Computed values

When Gd2P3N7 (P-421m) is calculated with r²SCAN, the density of states effective mass for electrons is 1.8 m_e, the effective density of states for electrons at T = 300 K is 6.1e+19 cm^-3, the energy difference from the first conduction band to the next with the same spin is 0.11 eV, the valence-band hole effective mass is 1.5 m_e, the hole DOS mass m_dh is 1.7 m_e and the effective valence band density of states (300 K) is 5.8e+19 cm^-3.

We ran r2SCAN+SOC on conduction electrons in orthorhombic ordered BaSe0.2S0.8 (Immm, no. 71) and found that its S (300 K, doping 1e+18 cm⁻³) is -501 μV/K, its S (300 K, doping 1e+19 cm⁻³) is -305 μV/K, its S (300 K, doping 1e+20 cm⁻³) is -128 μV/K and its S (300 K, doping 1e+21 cm⁻³) is -34 μV/K.

We ran r2SCAN0 on tetragonal ordered Sn0.125Ge0.75Si0.125 (I-4, no. 82) and found that its calculated widest gap in the density of states around E_F is 1.505 eV and its calculated highest occupied to lowest unoccupied eigenvalue gap is 1.505 eV.

We ran r²SCAN on Y3Os4Ge13 (Pm-3n) and found that its electric field gradient (EFG) V_zz at yttrium nuclei is 9.67 ×10²¹ V/m² and its η of the EFG at Y is 0.00.

When trigonal LaO6RhSb (P312, no. 149) is calculated with HSE06, the frequency of the highest optical mode at Γ calculated with the HSE06 hybrid functional, neglecting LO–TO splitting is 691 1/cm, the HSE06 integrated intensity of the strongest infrared band is 3378 km/mol per formula unit, the total IR intensity per unit volume (HSE06) is 59.66 km/mol per Å³, the relative contribution of the most intense peak to the total infrared intensity at the HSE06 level is 46 % and the position of the strongest IR peak (HSE06) is 488 1/cm.

We ran r²SCAN on triclinic HO5PTe (P-1, no. 2) and found that its convex hull distance ΔE_hull is 107 meV per atom, its crystal binding energy relative to isolated atoms is 4.29 eV per atom, its ρ_calc is 3.88 g/cm³ and its SOC-corrected formation energy is -1.506 eV per atom.

When a K atom occupying a Sr lattice site in tetragonal ordered Sr0.5Ca0.5Ag (P4/mmm, no. 123) (1 in 8) is calculated with PBEsol, the mean density of states in a window of roughly ±0.4 eV centred on E_F is 0.656 states/eV per atom.

We ran rVV10 on WSe2 (P63mc) and found that its lowest optical phonon frequency at Γ (imaginary shown as negative) is 10.39 1/cm, its direction-averaged lattice contribution to the thermal conductivity at 300 K is 27.27 W m⁻¹ K⁻¹, its κ_L perpendicular to c at 300 K is 40.29 W m⁻¹ K⁻¹ and its lattice thermal conductivity (κ_xx + κ_yy + κ_zz)/3 at 300 K with one isotope per element is 29.10 W m⁻¹ K⁻¹. Experimentally, WSe2 (P63/mmc) has a thermal conductivity of 40 W/(m K) (in the basal plane, 295 K, time-domain thermoreflectance).

When orthorhombic YPt4Al intermetallic (Cmmm, no. 65) is calculated with r²SCAN, the avg. Im ε_inter for λ from 800 to 2500 nm is 46.

When Na4NpO5 (I4/m) is calculated with r2SCAN+U, the net magnetic moment μ is 0.00 μ_B/atom.

We ran r²SCAN on tetragonal cerium neptunium sulfide CeNpS4 (P4/mmm, no. 123) and found that its largest on-site spin moment (sphere-integrated) is 2.94 μB.

We ran r²SCAN on a Sn atom occupying a Sb lattice site (site 2 of 4) in monoclinic iron zinc antimonide Fe3ZnSb8 (P2/m, no. 10) (1 in 16) (remark: doubtful) and found that its substitution energy E_sub is 0.25 eV.

When a Te self-interstitial in cubic ordered CdTe0.875Se0.125 (F-43m, no. 216) is calculated with r2SCAN+rVV10 with HSE06 band edges, the ε(+1/0) − E_v is 0.28 eV and the E_c − ε(+1/0) is 1.11 eV.

We ran r²SCAN on tetragonal Mg2Sc2Ti intermetallic (I4/mmm, no. 139) (+1.5% shear strain between [001] and [110]) and found that its mean density of states in a window of roughly ±0.2 eV centred on E_F is 0.712 states/eV per atom, its E_strain is 1.027 meV per atom and its shear stress σ_s is 0.986 GPa.

We ran r2SCAN with HSE06 band edges on Mg on Sc's site in ScGa3N4 (Cm) (in the growth that favours it most) (remark: further charges may be stable) and found that its defect formation energy at the valence band maximum (q = +1) is 1.37 eV, its defect formation energy at the valence band maximum (q = 0) is 0.90 eV and its defect formation energy at the valence band maximum (q = -1) is 1.67 eV.

We ran r2SCAN0 on Ga2AlP3 (P3m1) (+2% biaxial strain in the (0001) plane) and found that its calculated bandgap energy is 3.00 eV.

We ran LDA on trigonal cesium lithium chromium hydride Cs2LiCrH6 (P-3m1, no. 164) and found that its maximum local spin moment is 2.826 μB.

When Ta2NiGe (P-1) is calculated with r²SCAN, the optical reflectivity R at 450 nm is 48 %, the optical reflectivity R at 550 nm is 49 %, the optical reflectivity R at 633 nm is 52 % and the optical reflectivity R at 650 nm is 52 %.

We ran r²SCAN on HfF4 (P42/m) (at 600 K) and found that its median mean free path of heat carriers is 11 nm, its median group velocity of heat-carrying phonons is 3.2 km/s and its median lifetime of heat-carrying phonons is 3.2 ps.

We ran r²SCAN on the (1 1 -1) facet of triclinic Cu2S3SeSnZn (P1, no. 1) (top layer Se, then CuZn, from the bulk band edges) and found that its surface electron affinity χ is 5.20 eV.

When tetragonal C8H24MnN2Se10Sn4 (I-4, no. 82) is calculated with r2SCAN+rVV10, the atomic volume is 15.1 Å^3/atom.

When the Nb(110)/FeSi-structured CoSi(001) interface is calculated with r2SCAN+rVV10 (remark: this method failed its lab check), the W_sep is 4.31 J/m², the work of adhesion (capped at twice the metal surface energy) is 4.31 J/m² and the equilibrium contact angle is 42 °.

When orthorhombic sodium nickel protactinium selenide NaNiPaSe3 (Cmcm, no. 63) is calculated with r²SCAN, the electron effective mass m* is 16.00 m_e.

When tetragonal copper antimonide Cu8Sb (I4/mmm, no. 139) is calculated with r²SCAN, the Drude plasma energy ħΩ_p is 6.90 eV, the root-mean-square Fermi velocity is 8.55 ×10⁵ m/s, the ρ_0λ product is 9.36 ×10⁻¹⁶ Ω m², the lowest plasma frequency ω_p is 6.74 eV, the largest principal plasma frequency is 7.19 eV and the ρλ product along the best axis is 8.59 ×10⁻¹⁶ Ω m².

When pyroxene CaCoGe2O6 is calculated with r2SCAN+U, the Néel temperature T_N is 16 K, the mean-field ordering temperature is 22 K, the θ_CW is -2.2 K, the energy span of the magnon dispersion is 5.7 meV, the maximum magnon velocity is 1.6 km/s and the slowest spin-wave velocity v_sw is 0.91 km/s.

When orthorhombic F2Mg2O3Se (Pnma, no. 62) (at 600 K) is calculated with r²SCAN, the lattice thermal conductivity along the a axis is 3.0 W m⁻¹ K⁻¹, the κ_lat (b axis) is 4.4 W m⁻¹ K⁻¹ and the c-axis phonon thermal conductivity k_ph is 3.0 W m⁻¹ K⁻¹.

We ran HSE06 on monoclinic sodium mercury telluride Na2HgTe2 (P21/m, no. 11) (on the lattice of In2HgTe2) and found that its mean density of states in a window of roughly ±0.2 eV centred on E_F is 0.464 states/eV per atom.

When In3Te (I4/mmm) is calculated with r2SCAN+rVV10, the wavelength of the reflectance dip is 420 nm and the reflectance at the dip is 66 %.

We ran r2SCAN+rVV10 on hexagonal nickel tin telluride Ni2SnTe2 (P63/mmc, no. 194) and found that its density of states at the Fermi level is 0.61 per eV per atom.

We ran r²SCAN on Hf4CuC2S (P-6m2) and found that its calculated bandgap energy is 0.00 eV.

We ran r2SCAN+rVV10 on triclinic C15H13FN2O3 (P-1, no. 2) and found that its calculated bandgap energy is 3.16 eV.

We ran r²SCAN on tetragonal CaHf2Pd3 intermetallic (P4/mmm, no. 123) and found that its total DOS at the Fermi energy calculated with SOC is 0.63 per eV per atom.